Computed values

crystal  symmetry  system  functional  remark  result  lab value
Ir3K2O9  No. 197  -  DFT (r2SCAN)  -  N(EF) 0.23 per eV per atom  -
ScYS3  No. 62  -  DFT (r2SCAN)  -  √⟨u²⟩ per Cartesian component for Y at 0 K 0.042 Å; √⟨u²⟩ per Cartesian component for Sc at 0 K 0.048 Å; √⟨u²⟩ per Cartesian component for S at 0 K 0.051 Å  -
Ag2Te2Se  No. 2  P substitutional on Te, 1 out of 14  hybrid DFT (HSE06)  -  DOS within ~0.4 eV of EF 0.414 states/eV per atom  -
BaCaS2  P4/n  -  DFT (r2SCAN)  -  formation enthalpy -2.35 eV per atom  -
SnTl6Br8  No. 148  -  r2SCAN+rVV10  -  ⟨q_Bader⟩(Tl) 0.68 e; ⟨q_Bader⟩(Sn) 1.17 e; ⟨q_Bader⟩(Br) -0.66 e  -
amorphous Al51Si25Zr24 oxide  -  -  r2SCAN+rVV10  a learned potential made the glass  k_min(300 K) in the Cahill-Pohl model 1.2 W/m·K; Cahill-Pohl minimum thermal conductivity at high temperature 1.4 W/m·K; P-wave velocity VP 6.51 km/s; transverse speed of sound 3.61 km/s  -
ZnNi2Y  No. 51  shear strain of +2.4% between the [100] and [001] directions  DFT (PBEsol)  -  calculated band gap Eg 0.00 eV  -
PrP3O9 (praseodymium metaphosphate)  No. 20  -  DFT (r2SCAN)  -  K0 73 GPa  -
α-NaFeO2-type BiKSe2  -  -  r2SCAN+rVV10  -  calculated band gap Eg 1.47 eV  band gap 1.09 eV (powder, diffuse reflectance)
R-3m RbTbS2(0001)/Cmc2_1 Cs2S3(110) junction  -  -  r2SCAN+rVV10  -  W_sep 0.423 J m-2; shortest interatomic distance across the interface 3.09 Å; interfacial dipole shift -1.55 eV  -
Mn2AsTe2  R-3m  -  r2SCAN+rVV10  -  D(EF) with spin-orbit interaction 0.38 per eV per atom  -
baddeleyite (zirconia)  -  Ga substitutional on Zr  PBE0  the host may rearrange around Ga_Zr(+1); the host may rearrange around Ga_Zr(+2)  (2+/1+) double donor level above the valence band 0.63 eV  -
InAgRb2Sb2  No. 72  -  r2SCAN+rVV10  -  cell volume per atom 33.1 Å³/atom  -
Nb2W2CN3  No. 38  -  MACE-MPA-0 (machine-learned potential)  -  softest optical mode frequency at q = 0 (negative if unstable) 94.12 cm^-1  -
Sn3Co2Te3  No. 148  -  DFT (r2SCAN)  -  K0 80 GPa  -
Cs2Rb3IO6  C2/m  -  DFT (r2SCAN)  -  formation enthalpy -1.29 eV per atom  -
SnScAgS4  No. 74  -  r2SCAN shifted to the HSE06 gap  -  calculated blueshift of the absorption onset from the bandgap 0.12 eV; E_onset (direct absorption, α = 10/μm) 2.63 eV; absorption coefficient at 589 nm from direct transitions 4.4 per μm; η_max of an ideal 0.5 μm thick solar cell (direct transitions only) 26.3 %  -
MgAgCsTe2  No. 119  -  hybrid DFT (HSE06)  -  calculated band gap Eg 2.56 eV  -
TbNdCs2Te4  No. 10  -  hybrid DFT (HSE06)  4f levels left out  calculated minimum direct energy gap 1.93 eV; calculated SOC-corrected band gap 1.63 eV  -
Gd3Ga5O12  Ia-3d  -  r2SCAN+D3  -  compressional wave velocity vp 6.41 km/s; transverse sound velocity vt 3.50 km/s; Debye characteristic temperature 511 K  longitudinal speed of sound 6.4 km/s (garnet, single crystal, 293 K, Hill average of single-crystal constants, adiabatic, ultrasonic pulse), transverse speed of sound 3.529 km/s (garnet, single crystal, 298 K, Hill average of single-crystal constants, adiabatic, ultrasonic pulse), Debye temperature 515 K (garnet, from elastic constants)
Pm-3m RuAl(110) deposited on Fd-3m MgAl2O4(110)  -  -  r2SCAN+rVV10 with HSE06 band edges  this method failed a lab check: a barrier's change between two metals on one substrate  Schottky barrier to the conduction band 3.33 eV; Schottky barrier to the valence band 3.94 eV  -
monoclinic hafnium oxide  No. 14  Ta substitutional on Hf  r2SCAN with HSE06 band edges  -  full width at half maximum of the emission band at 300 K for hole capture at charge 0 0.63 eV  -
Zr2Sc3YN6  No. 12  -  DFT (r2SCAN)  -  second-order elastic constant C46 -0.4 GPa  -
LuTlTe2  No. 166  missing Tl atom, in the growth limit that most favours this defect  r2SCAN+rVV10 with HSE06 band edges  Its formation energy is below zero at every Fermi level, so either the crystal takes up this defect in bulk, or a competing phase that would limit it isn't listed  defect formation energy at the valence band maximum (q = 0) -0.30 eV; defect formation energy at the valence band maximum (q = -1) -0.29 eV  -